At the r2SCAN level, CuVO3F (P-1) (at 600 K) shows a median speed (heat carriers along the best direction) of 2.7 km/s and a median lifetime (heat carriers along the best direction) of 1.8 ps.

According to r2SCAN, D019 Ir3W (P63/mmc) has a density of 21.88 g/cm³, an energy above competing phases of -65 meV/atom, a cohesive energy of 7.69 eV/atom and a states at Fermi level of 0.50 per eV per atom.

According to r2SCAN, Mg3Ga2Sn (P4/mmm) has a states at the Fermi level per eV per atom of its element (Ga 4s) of 0.099, a states at the Fermi level per eV per atom of its element (Ga 4p) of 0.45, a states at the Fermi level per eV per atom of its element (Sn 5s) of 0.075 and a states at the Fermi level per eV per atom of its element (Sn 5p) of 0.38.

At the r2SCAN level, FeMgY2 (P4/mmm) shows a Curie temperature of 607 K, a mean field temperature of 1030 K, a Curie Weiss temperature of 1030 K and a magnon bandwidth of 502 meV.

At the r2SCAN+rVV10 level, SrSb (P63/mmc) shows a theoretical band gap of 0.00 eV.

According to r2SCAN+rVV10, a Hf(10-11) [P63/mmc]/SrGa4O7(110) [C2/c] stack, coincidence cell 3 has a shortest distance across of 2.00 Å and an interface dipole of 1.02 eV.

At the r2SCAN+U shifted to the HSE06 gap level, V2NaO4 (C2/c) shows a theoretical onset above band gap of 0.01 eV, an onset of direct absorption at 10 per μm of 1.54 eV and an efficiency of an ideal solar cell 0.5 μm thick by direct absorption of 32.3 %.

According to r2SCAN, ZnMg2N2 (I4/mmm) (T = 300 K) has a frequency below which heat is carried (50%) of 97 cm-1 and a frequency below which heat is carried (90%) of 309 cm-1.

According to r2SCAN, ULi2O4 (Pnma) has a mean Bader basin volume (Li) of 3.1 Å³, a mean Bader basin volume (U) of 14.3 Å³ and a mean Bader basin volume (O) of 15.2 Å³.

At the r2SCAN+rVV10 level, La2Ba2Se5 (Cmce) shows a field gradient Vzz (Ba) of -9.29 ×10²¹ V/m², a field gradient's asymmetry (Ba) of 0.96, a quadrupole coupling size (Ba) of 53.0 MHz, a highest NQR line (Ba) of 30.3 MHz, a field gradient Vzz (La) of 1.57 ×10²¹ V/m² and a field gradient's asymmetry (La) of 0.50.

At the r2SCAN+rVV10 with HSE06 band edges level, Na(110) [Im-3m] on a Mg3Sb2(10-11) [P-3m1] substrate (remark: this method failed a lab check: a barrier's change between two metals on one substrate) shows an electron barrier of -0.0895 eV and a hole barrier of 0.607 eV.

At the derived from AMSET without the carriers' screening of phonons (r2SCAN's bands fitted to HSE06's, with spin-orbit coupling), and from the phonons' Boltzmann equation (r2SCAN+rVV10) level, α-GeSe shows a peak figure of merit with electrons at 600 K for the lattice scaled from 300 K of 0.78.

According to r2SCAN, AgSbSe2 (R-3m) has a permittivity at 633 nm (ε1) of 21 and a permittivity at 633 nm (ε2) of 44.

At the r2SCAN level, SiSe2 (I-42d) shows a volume of 26.4 Å³/atom. Experiment gives SiSe2 (Ibam) a volume of 28.28 Å³/atom (diffraction).

At the r2SCAN level, W3O8 (Cmmm) (remark: the magnetic order is undecided) shows a net moment of 0.10 μB/atom.

According to a hybrid's calculation of manganese's light (HSE06 ΔSCF on r2SCAN+U's structure, scaled to measurement), Mg4TeSe2S (P-4m2) has an energy of Mn²⁺'s emission of 2.183 eV.

According to rev-vdW-DF2, Nb5Te2 (I4/mmm) has an energy of formation of -0.22 eV/atom.

At the GAM level, TiHfP (P4/nmm) shows a volume of 15.2 Å³/atom.

According to r2SCAN, Ga4ZnCu3Ca2 (P-4m2) has a states at the Fermi level per eV per atom of its element (Ca 3d) of 0.40, a states at the Fermi level per eV per atom of its element (Cu 3d) of 0.11, a states at the Fermi level per eV per atom of its element (Zn 3d) of 0.016, a states at the Fermi level per eV per atom of its element (Ga 4s) of 0.044 and a states at the Fermi level per eV per atom of its element (Ga 4p) of 0.53.

According to r2SCAN, yavapaiite-type BaGeP2O8 has a quadrupole coupling size (Ge) of 12.5 MHz, a highest NQR line (Ge) of 2.03 MHz, a field gradient Vzz (P) of -2.65 ×10²¹ V/m² and a field gradient's asymmetry (P) of 0.07.

At the r2SCAN level, GaAgCu (C2/m) shows a reflectance (450 nm) of 64 %, a reflectance (550 nm) of 67 %, a reflectance (633 nm) of 72 % and a reflectance (650 nm) of 73 %.

At the r2SCAN+U level, Mn3YCa2O9 (Pnma) shows a magnetisation of 0.73 T and a spin polarisation at Fermi level of 100 %.

At the HSE06 level, C8H10BaN4O8 (P-1) shows a theoretical band gap of 4.77 eV.

At the r2SCAN+rVV10 level, a neutral sulfur vacancy in spinel In2MgS4 (S-rich limit) shows a defect formation energy of 3.31 eV.